First-principles data

| crystal | space group | measured | theory | remark | result |
|---|---|---|---|---|---|
| LiVSeS | P6₃mc | - | r2SCAN meta-GGA | - | calculated least direct gap 0.47 eV |
| thallium copper titanium sulfide (TlCuTiS₃) | Cmcm | - | HSE06 hybrid DFT | - | calculated least direct gap 0.57 eV |
| HPOF₂ | Pbca | - | HSE06 hybrid DFT | - | calculated least direct gap 9.01 eV; calculated band gap with spin-orbit coupling 8.99 eV |
| magnesium titanium oxide (Mg₃Ti₂O₇) | Cmc2₁ | - | HSE06 hybrid DFT | - | calculated least direct gap 4.62 eV; density 3.88 g/cm³; energy above competing phases 74 meV/atom |
| Ce(SO₄)₂·4H₂O | Fddd | - | HSE06 hybrid DFT | - | calculated least direct gap 2.72 eV; calculated band gap with spin-orbit coupling 2.56 eV; calculated least direct gap with spin-orbit coupling 2.56 eV |
| α-germanium nitride | - | - | GW (G0W0 from r2SCAN) | - | calculated least direct gap 4.14 eV; quasiparticle weight at valence top 0.78; quasiparticle weight at conduction bottom 0.82; calculated band gap with spin-orbit coupling 4.09 eV; calculated least direct gap with spin-orbit coupling 4.14 eV |
| Ba5Ge2N6 | C2/c | - | HSE06 hybrid DFT | - | calculated least direct gap 2.32 eV; calculated band gap with spin-orbit coupling 2.30 eV; density 5.82 g/cm³; energy above competing phases -8 meV/atom |
| Sm8CoGa3 | P63mc | - | r2SCAN meta-GGA | 4f levels left out | calculated least direct gap 0.08 eV |
| BeAl₃As₃Te | R3m | - | r2SCAN meta-GGA | - | calculated least direct gap 2.32 eV |
| Na9ScMo6O24 | R-3 | - | r2SCAN meta-GGA | - | calculated least direct gap 4.62 eV |
| silver scandium oxide (AgScO₂) | P6₃/mmc | AgScO2 (R-3m): optical gap = 3.8 eV (powder, diffuse reflectance) | HSE06 hybrid DFT | - | calculated least direct gap 4.24 eV; calculated band gap with spin-orbit coupling 3.53 eV |
| SrYGa | Pnma | - | HSE06 hybrid DFT | - | calculated least direct gap 0.30 eV; calculated band gap with spin-orbit coupling 0.29 eV; calculated least direct gap with spin-orbit coupling 0.30 eV |
| gallium tin telluride (Ga₈Sn₃Te₁₇) | Pm | - | HSE06 hybrid DFT | - | calculated least direct gap 0.75 eV; calculated band gap with spin-orbit coupling 0.59 eV |
| scandium gallium aluminum oxide (Sc₂GaAlO₆) | P2₁/c | - | HSE06 hybrid DFT | - | calculated least direct gap 6.71 eV; calculated band gap with spin-orbit coupling 6.67 eV |
| vaterite-type yttrium borate | C2/c | - | r2SCAN meta-GGA | - | calculated least direct gap 5.99 eV |
| double perovskite Mn₂FeSbO₆ | - | - | HSE06 hybrid DFT | - | calculated least direct gap 2.77 eV; calculated band gap with spin-orbit coupling 2.72 eV |